Computed values

Within r2SCAN+U, NiCu4Li3O8 [C2/m] is found to have a density of states at the Fermi level of 0.28 per eV per atom. Within r2SCAN+rVV10, amorphous Si67La33 oxynitride with 39% N (remark: a learned potential made the glass) is found to have a Cahill-Pohl minimum thermal conductivity at 300 K of 1.0 W m-1 K-1, a Cahill minimum lattice thermal conductivity κ_min at high temperature of 1.2 W m-1 K-1, a longitudinal wave velocity of 5.89 km s⁻¹ and a transverse sound velocity of 3.14 km s⁻¹. neodymium oxyselenide [P-3m1] (T = 300 K) was studied in r2SCAN, where its wavenumber below which vibrational modes carry 50% of the heat current equals 77 cm^-1 and its wavenumber below which vibrational modes carry 90% of the heat current equals 128 cm^-1. ordered Mg0.5Zn0.5O [I41/amd] (uniaxial [001] strain of -0.8%) was studied in PBEsol, where its frequency of the lowest Γ-point optical mode (negative values denote imaginary frequencies) equals 157.8 cm^-1, its average lattice thermal conductivity at 300 K equals 15.95 W m-1 K-1, its lattice thermal conductivity κ⊥ (normal to c) at 300 K equals 16.24 W m-1 K-1, its lattice thermal conductivity κL along c at 300 K equals 15.36 W m-1 K-1 and its average κL at 300 K (isotopically pure) equals 16.15 W m-1 K-1. marcasite-type RuTe2 [Pnnm] was studied in r2SCAN, where its D_calc equals 8.53 g/cc, its energy relative to competing phases equals -398 meV atom⁻¹ and its atomisation energy per atom equals 4.01 eV per atom. Experiment gives RuTe2 (pyrite, Pa-3) a density of 9.066 g/cm³. Within r2SCAN, MoIrSi [Pnma] is found to have an atomic volume of 14 Å^3/atom. MnRb2I6 [Fm-3m] was studied in r2SCAN+U+rVV10, where its magnetisation μ0M equals 0.10 T and its spin polarization at the Fermi level equals 50 %. C12H22N2O3S [Pc] was studied in r2SCAN+rVV10, where its atomic volume equals 8 Å^3/atom. Within r2SCAN+rVV10, MoNb3N2 [P3m1] is found to have a theoretical energy gap of 0.0 eV. Within r2SCAN, AgFeCaP [P4/nmm] is found to have a formation energy of -0.6 eV per atom. Within r2SCAN, Hf2Cu2Zn15 [R-3m] is found to have an absorptive part of the interband relative permittivity at 3 eV of 21 and an absorptive part of the interband relative permittivity at 5 eV of 7.5. MoMnN2 [P63/mmc] was studied in r2SCAN, where its atomic volume equals 10 Å^3/atom. Co4MnSc [F-43m] was studied in r2SCAN, where its bare intraband plasma frequency ħω_p equals 4.44 eV, its lowest-energy plasmon equals 9.52 eV, its −ε′/ε″ (633 nm) equals 0.41, its fraction of incident sunlight absorbed by an opaque specimen equals 36 %, its luminous transmittance of a 10 nm thick film equals 22 % and its avg. Im ε_inter for λ from 800 to 2500 nm equals 46. Within r2SCAN+rVV10, TaOSe [P21/c] is found to have an E above hull of 95 meV atom⁻¹, an atomisation energy per atom of 6.48 eV per atom, a D_calc of 8.41 g/cc and a formation enthalpy with spin-orbit coupling of -1.847 eV per atom. Within r2SCAN+U shifted to the HSE06 gap, MnMoO3(SeO3)·H2O [P-1] is found to have a static refractive index n(0) of 2.02, an ε∞ of 4.10, a real part of the complex refractive index at 589 nm of 2.11, a long-wavelength birefringence of 0.213, a double refraction for 589 nm light of 0.235 and an Abbe number of 15. Iodine substituting for selenium in Sn3TiS6Se2 [C2] (1 in every 4 substituted) was studied in PET-OMAD-S (machine-learned potential), where its substitution energy E_sub equals -0.5 eV. The Ga 2p core level of ordered In0.5Ga1.5O3 [P-1] (reference: gallium, in space group 64) was studied in r2SCAN, where its EB measured from E_VBM equals 1115.35 eV, its ΔBE equals -1.05 eV, its initial-state BE shift equals -3.22 eV and its screening correction to the initial-state core-level shift equals 2.18 eV. Within r2SCAN+U, NbFeMn2O6 [R3] (T = 600 K) is found to have a median phonon MFP for thermal transport of 14 nm, a median velocity of the phonons responsible for heat conduction of 3.5 km s⁻¹ and a median heat-carrier lifetime of 3.3 ps. lanthanum disilicate [P1] was studied in r2SCAN, where its electron Fröhlich parameter αe equals 8.45, its hole Fröhlich coupling constant equals 9.07 and its mean longitudinal optical phonon energy equals 57 meV. Within HSE06, Lu(CH3ON)2(HCO2)3 [C2] is found to have a theoretical smallest direct gap of 6.46 eV and a theoretical fundamental gap including spin–orbit effects of 6.37 eV. Samarium substituting for strontium in strontium metaborate [Pbcn] was studied in r2SCAN with HSE06 band edges, where its zero-phonon transition energy for hole capture by the q = 0 defect equals 5.51 eV, its lattice reorganization energy λ (h⁺ capture, initial q = 0) equals 2.52 eV, its avg. phonon energy (h⁺ capture at q = 0) equals 93 meV, its lower bound on the HR factor for hole capture at charge 0 equals 27.0, its classical barrier ΔEb for non-radiative hole capture in the 0 charge state equals 0.89 eV and its PL peak position for radiative hole capture by the 0 charge state equals 2.99 eV. mercuric fluoride [Fm-3m] was studied in PBEsol, where its atomic volume equals 14 Å^3/atom. When HgF2 (Fm-3m) is measured, the volume is 14.17 Å³/atom (diffraction). Cr3Co4Si [I4/mmm] was studied in PET-OMat-S (machine-learned potential) (remark: without LO-TO splitting), where its ω_max(Γ) equals 347 cm^-1. CoFe6Si [P4/mmm] was studied in r2SCAN with spin-orbit coupling in second variation, where its orbital moment mL of the most magnetic atom calculated with r²SCAN equals 0.051 μB.